First-principles data

1. Sc8IrAu2 (space group C2/m): r2SCAN meta-GGA rigidity modulus 43.3 GPa, Young's modulus E 112 GPa, Poisson's ratio (μ) 0.29, density ρ 6.75 g/cm^3, bulk modulus −V(∂P/∂V) 88.8 GPa, A^U 0.35
2. Cu$_{2}$FeO$_{4}$ (space group No. 74): r2SCAN+U rigidity modulus 65 GPa, Young's modulus E 173 GPa
3. Ba$_{4}$Ga$_{3}$O$_{12}$Tc (space group No. 229): r2SCAN meta-GGA rigidity modulus 82 GPa, Young's modulus E 208 GPa
4. CoZnZr (space group No. 63): r2SCAN meta-GGA rigidity modulus 66 GPa, Young's modulus E 170 GPa
5. Mg (space group No. 225): r2SCAN+rVV10 rigidity modulus 14 GPa, Young's modulus E 38 GPa; vs experimental value: Mg (P63/mmc): Young's modulus = 44 GPa (tensile); Mg (hexagonal, P63/mmc): shear modulus = 17.7 GPa
6. Ge$_{2}$La$_{6}$Sb$_{3}$Te (space group No. 12): r2SCAN+rVV10 rigidity modulus 28.4 GPa, Young's modulus E 73.1 GPa, Poisson's ratio (μ) 0.29, density ρ 6.13 g/cm^3, bulk modulus −V(∂P/∂V) 57.5 GPa, A^U 2.1
7. PtSnY$_{2}$ (space group No. 11): r2SCAN meta-GGA rigidity modulus 39.3 GPa, Young's modulus E 102 GPa, Poisson's ratio (μ) 0.29, density ρ 8.13 g/cm^3, bulk modulus −V(∂P/∂V) 79.6 GPa, A^U 1.5
8. MgNiO$_{6}$Si$_{2}$ (space group No. 14): r2SCAN+U rigidity modulus 76 GPa, Young's modulus E 189 GPa
9. In$_{4}$IrLa$_{2}$Rh (space group No. 38): r2SCAN meta-GGA rigidity modulus 28.0 GPa, Young's modulus E 75.8 GPa, Poisson's ratio (μ) 0.35, density ρ 9.20 g/cm^3, bulk modulus −V(∂P/∂V) 85.4 GPa, A^U 2.8
10. AlPt$_{2}$Zn$_{3}$ (space group No. 227): r2SCAN meta-GGA rigidity modulus 41.8 GPa, Young's modulus E 114 GPa, Poisson's ratio (μ) 0.37, density ρ 11.1 g/cm^3, bulk modulus −V(∂P/∂V) 141 GPa, A^U 0.32
11. Sc3NiRu2 (space group P4/mmm): r2SCAN meta-GGA rigidity modulus 64.2 GPa, Young's modulus E 167 GPa, Poisson's ratio (μ) 0.30, density ρ 6.82 g/cm^3, bulk modulus −V(∂P/∂V) 139 GPa, A^U 0.42
12. MgCrRh4In2 (space group P4/mmm): r2SCAN meta-GGA rigidity modulus 76.4 GPa, Young's modulus E 199 GPa, Poisson's ratio (μ) 0.30, density ρ 9.70 g/cm^3, bulk modulus −V(∂P/∂V) 166 GPa, A^U 0.70
13. MgS (space group No. 160): r2SCAN meta-GGA rigidity modulus 21.2 GPa, Young's modulus E 56.8 GPa, Poisson's ratio (μ) 0.34, density ρ 2.06 g/cm^3, bulk modulus −V(∂P/∂V) 59.8 GPa, A^U 0.20; vs experimental value: MgS (Fm-3m): density = 2.68 g/cm³ (pycnometry), bulk modulus = 78.9 GPa (powder, high-pressure equation of state)
14. CoCuPt$_{6}$ (space group No. 123): r2SCAN meta-GGA rigidity modulus 87.3 GPa, Young's modulus E 234 GPa, Poisson's ratio (μ) 0.34, density ρ 18.6 g/cm^3, bulk modulus −V(∂P/∂V) 244 GPa, A^U 0.37
15. AlCuGaNb (space group No. 47): r2SCAN meta-GGA rigidity modulus 91.6 GPa, Young's modulus E 229 GPa, Poisson's ratio (μ) 0.25, density ρ 7.16 g/cm^3, bulk modulus −V(∂P/∂V) 151 GPa, A^U 0.07
16. Ba(IO$_{3}$)$_{2}$·H$_{2}$O (space group No. 2): r2SCAN+rVV10 rigidity modulus 18 GPa, Young's modulus E 46 GPa